DFT results

crystal  symmetry  system  theory  remark  calculated direct band gap [eV]  experiment
CuSrSF  P4/nmm, No. 129  -3.6% axial strain in the [001] direction  MS2  -  2.012  unstrained CuSrSF (P4/nmm): band gap = 3.1 eV
AlB6N4P3  R3m  +1.5% biaxial strain in the (0001) plane  AM05  doubtful: the gap is so narrow that the bands may be crossed or inverted  1.118  -
β-NaS  P63/mmc  +2% biaxial strain in the (0001) plane  GW (G0W0 from PBE)  -  3.049  -
ScGaAu2O6  P2/m  -  DFT (r2SCAN)  -  1.433  -